Computed values

PaCl5 (#15); r2SCAN+rVV10; vibrational entropy (50 K) 48.6 J/(mol K); vibrational entropy (100 K) 104.4 J/(mol K); vibrational entropy (200 K) 184.8 J/(mol K); vibrational entropy (298 K) 239.4 J/(mol K); vibrational entropy (600 K) 340.2 J/(mol K); vibrational entropy (1000 K) 415.8 J/(mol K)
double perovskite BiLaSr2O6; DFT (r2SCAN); vibrational entropy (50 K) 25 J/(mol K); vibrational entropy (100 K) 81 J/(mol K); vibrational entropy (200 K) 183 J/(mol K); vibrational entropy (298 K) 263 J/(mol K); vibrational entropy (600 K) 422 J/(mol K); vibrational entropy (1000 K) 546 J/(mol K)
BiLaO4 (#14); DFT (r2SCAN); vibrational entropy (50 K) 12.0 J/(mol K); vibrational entropy (100 K) 40.2 J/(mol K); vibrational entropy (200 K) 96.0 J/(mol K); vibrational entropy (298 K) 141.0 J/(mol K); vibrational entropy (600 K) 234.6 J/(mol K); vibrational entropy (1000 K) 308.4 J/(mol K)
AlFeTeO6 (#163); r2SCAN+U; vibrational entropy (50 K) 3.6 J/(mol K); vibrational entropy (100 K) 20.7 J/(mol K); vibrational entropy (200 K) 73.8 J/(mol K); vibrational entropy (298 K) 126.9 J/(mol K); vibrational entropy (600 K) 254.7 J/(mol K); vibrational entropy (1000 K) 362.7 J/(mol K)
SnCoCuS4 (#74); DFT (r2SCAN); vibrational entropy (50 K) 13.3 J/(mol K); vibrational entropy (100 K) 49.7 J/(mol K); vibrational entropy (200 K) 126.0 J/(mol K); vibrational entropy (298 K) 184.1 J/(mol K); vibrational entropy (600 K) 298.9 J/(mol K); vibrational entropy (1000 K) 386.4 J/(mol K)
TlFeSe2 (C2/m); r2SCAN+rVV10; vibrational entropy (50 K) 46.4 J/(mol K); vibrational entropy (100 K) 89.2 J/(mol K); vibrational entropy (200 K) 146.8 J/(mol K); vibrational entropy (298 K) 184.0 J/(mol K); vibrational entropy (600 K) 252.0 J/(mol K); vibrational entropy (1000 K) 302.8 J/(mol K)
YLaBa3S6 (#167); r2SCAN+rVV10; vibrational entropy (50 K) 48 J/(mol K); vibrational entropy (100 K) 142 J/(mol K); vibrational entropy (200 K) 292 J/(mol K); vibrational entropy (298 K) 392 J/(mol K); vibrational entropy (600 K) 578 J/(mol K); vibrational entropy (1000 K) 716 J/(mol K)
Ta2CaO6 (#62); DFT (r2SCAN); vibrational entropy (50 K) 10.8 J/(mol K); vibrational entropy (100 K) 40.5 J/(mol K); vibrational entropy (200 K) 110.7 J/(mol K); vibrational entropy (298 K) 171.9 J/(mol K); vibrational entropy (600 K) 306.0 J/(mol K); vibrational entropy (1000 K) 414.9 J/(mol K)
CoAsO4 (#109); r2SCAN+U; vibrational entropy (50 K) 1.2 J/(mol K); vibrational entropy (100 K) 10.2 J/(mol K); vibrational entropy (200 K) 42.0 J/(mol K); vibrational entropy (298 K) 75.6 J/(mol K); vibrational entropy (600 K) 157.8 J/(mol K); vibrational entropy (1000 K) 228.6 J/(mol K)
Tm2Cu2O5 (Pna21); DFT (r2SCAN); vibrational entropy (50 K) 16.2 J/(mol K); vibrational entropy (100 K) 54.9 J/(mol K); vibrational entropy (200 K) 134.1 J/(mol K); vibrational entropy (298 K) 200.7 J/(mol K); vibrational entropy (600 K) 339.3 J/(mol K); vibrational entropy (1000 K) 450.0 J/(mol K)
ordered CuIn0.5Al0.5S2 (#82); DFT (r2SCAN); vibrational entropy (50 K) 14.4 J/(mol K); vibrational entropy (100 K) 40.4 J/(mol K); vibrational entropy (200 K) 86.0 J/(mol K); vibrational entropy (298 K) 119.6 J/(mol K); vibrational entropy (600 K) 185.2 J/(mol K); vibrational entropy (1000 K) 235.2 J/(mol K)
zinc-blende GaSb (#216); r2SCAN+rVV10; vibrational entropy (50 K) 11.4 J/(mol K); vibrational entropy (100 K) 29.2 J/(mol K); vibrational entropy (200 K) 57.0 J/(mol K); vibrational entropy (298 K) 75.6 J/(mol K); vibrational entropy (600 K) 109.4 J/(mol K); vibrational entropy (1000 K) 134.8 J/(mol K); vs lab value: standard entropy 76.1 J/(mol K) (298 K)
CaRuO4 (Pbcn); DFT (r2SCAN); vibrational entropy (50 K) 9.6 J/(mol K); vibrational entropy (100 K) 33.0 J/(mol K); vibrational entropy (200 K) 82.2 J/(mol K); vibrational entropy (298 K) 123.6 J/(mol K); vibrational entropy (600 K) 212.4 J/(mol K); vibrational entropy (1000 K) 285.6 J/(mol K)
nitratine (NaNO3) (R-3c); DFT (r2SCAN); vibrational entropy (50 K) 11.0 J/(mol K); vibrational entropy (100 K) 36.5 J/(mol K); vibrational entropy (200 K) 78.0 J/(mol K); vibrational entropy (298 K) 108.5 J/(mol K); vibrational entropy (600 K) 174.0 J/(mol K); vibrational entropy (1000 K) 230.5 J/(mol K); vs lab value: standard entropy 116 J/(mol K) (298.15 K, evaluated compilation)
Gd4Na5Si4O16F (#82); DFT (r2SCAN); vibrational entropy (50 K) 42 J/(mol K); vibrational entropy (100 K) 168 J/(mol K); vibrational entropy (200 K) 420 J/(mol K); vibrational entropy (298 K) 624 J/(mol K); vibrational entropy (600 K) 1062 J/(mol K); vibrational entropy (1000 K) 1422 J/(mol K)
scheelite-type YVO4 (I41/a); DFT (r2SCAN); vibrational entropy (50 K) 4.2 J/(mol K); vibrational entropy (100 K) 23.4 J/(mol K); vibrational entropy (200 K) 69.0 J/(mol K); vibrational entropy (298 K) 108.6 J/(mol K); vibrational entropy (600 K) 196.2 J/(mol K); vibrational entropy (1000 K) 268.2 J/(mol K)